Computed values

1. NbZnSb (niobium zinc antimonide) [P4/nmm, tetragonal]: PBEsol, Reuss's bound at 300 K Reuss-averaged bulk modulus at 300 K (PBEsol) 111.7 GPa
2. KLuS2 (potassium lutetium sulfide) [R-3m, rhombohedral]: r2SCAN+rVV10 theoretical density 4.76 g/cm^3, energy above the convex hull of competing phases -195 meV per atom, E_coh 5.07 eV/atom
3. BaCaSn2O6 (barium calcium tin oxide) [Pmc2_1, orthorhombic]: a calculation of effective masses (r2SCAN on HSE06's structure, without spin-orbit coupling) hole effective mass in the lightest direction 2.41 m0, effective hole mass m_h* along the direction of largest mass 2.97 m0, splitting between the top two valence bands at the VBM 0.00 eV, smallest splitting between the lowest and next conduction bands near the conduction band minimum 2.72 eV, closest approach in energy of the top valence band to the next lower band around the VBM 0.00 eV, absolute CBM offset between spin channels 0.00 eV
4. K3AgI4 [P-421c]: HSE06 computed min. direct gap 4.18 eV
5. CuInSe2 (copper indium selenide) [P3m1, trigonal], NM calculation: r2SCAN computed bandgap energy 0.0 eV; vs measured: CuInSe2 (chalcopyrite, I-42d): band gap 1.04 eV (single crystal, 300 K, spectroscopic ellipsometry)
6. Ti2O3(C2O4) [C2/m, monoclinic], gap: HSE06, wavelength: 589, thickness: 500: r2SCAN+rVV10 computed Kane energy E_P of the lowest direct interband transition 0.11 eV
7. Mn3Fe2O8 (manganese iron oxide) [C2/m, monoclinic]: r2SCAN ΔH_f -1.9 eV/atom
8. α-titanium [P6_3/mmc, hexagonal], biaxial ε_∥ = +3%, (0001) plane: revPBE density of states N(E) averaged over approximately E_F ± 0.2 eV 1.087 states/eV per atom, Fermi velocity averaged over the Fermi surface 2.685 10⁵ m/s
9. Hg4O2BrF [C2, monoclinic]: r2SCAN+rVV10 computed bandgap energy 1.9 eV
10. LuTaO4 (lutetium orthotantalate) [C2/c, monoclinic], temperature: 300: Boltzmann equation in PET-MAD, on a structure that the potential relaxed and DFT didn't MLIP-BTE fraction of phonon thermal conductivity arising from intermode tunneling at 300 K 6 %, 4ph share of the total scattering rate of heat-carrying phonons at 300 K (phonon BTE with an ML potential) 5 %, mean free path above which phonons carry half of the heat at 300 K (Boltzmann transport, machine-learned potential) 20.0 nm, phonon thermal conductivity along a at 300 K from the BTE with MLIP force constants 6.60 W/(m K), κ_ph,b (300 K, MLIP + BTE) 3.84 W/(m K), κ_L,c(300 K) from MLIP + phonon BTE 6.49 W/(m K)
11. Lu2NbO5(OH) [P-1, triclinic]: DD-r2SCANH with spin-orbit coupling smallest vertical gap relative to the band gap E_g, both from DD-r2SCANH 0.11 eV
12. ZrNiGe half-Heusler: PBE magnetic moment 0.0 μ_B/atom
13. Na-Ca-Cd compound NaCaCd4 [F-43m, cubic]: r2SCAN theoretical density 5.76 g/cm^3, energy above the convex hull of competing phases 9 meV per atom, E_coh 1.48 eV/atom, D(E_F) 0.42 per eV per atom
14. zinc blende gallium monoarsenide [F-43m, cubic], -0.5% uniaxial strain parallel to [110]: r2SCAN computed bandgap energy 0.9 eV; vs measured: unstrained GaAs (zincblende, F-43m): band gap 1.4 eV
15. HfAs [Fm-3m]: r2SCAN r2SCAN square-wire resistivity ρ (w = 8 nm, T = 300 K) 51.8 micro-ohm cm
16. c-boron monophosphide, +0.8% uniaxial strain parallel to [001]: PBEsol electron effective mass m* 0.31 m0; vs measured: unstrained BP (zincblende, F-43m): electron mass 0.67 m_e (300 K)
17. CrV2O7 (chromium vanadium oxide) [P-1, triclinic]: r2SCAN largest atomic magnetic moment 1.59 Bohr magnetons, saturation magnetization 0.00 T
18. K2NaCrCl6 (potassium sodium chromium chloride) [Fm-3m, cubic]: r2SCAN+U+rVV10 cell volume per atom 25 Å3/atom
19. CaCd2As2 (calcium cadmium arsenide) [P-3m1, trigonal]: r2SCAN+rVV10, averaged at 300 K average hole effective mass 0.38 m0
20. TlFeO2 (thallium iron oxide) [I-42d, tetragonal]: r2SCAN, averaged at 300 K average hole effective mass 2.01 m0
21. zinc blende indium monophosphide [F-43m, cubic], under 2 GPa pressure: SCAN computed bandgap energy 1.1 eV; vs measured: InP (F-43m) at ambient pressure: band gap 1.3 eV (300 K)
22. In2TaVO8 (indium tantalum vanadium oxide) [Amm2, orthorhombic], +2.4% uniaxial strain parallel to [010]: PBE computed direct band gap 3.256 eV
23. Li3LaSbP [P2/m, monoclinic]: r2SCAN ΔH_f -1.1 eV/atom
24. GeSiO4 [Fmmm], at 12 GPa: r2SCAN computed direct band gap 5.373 eV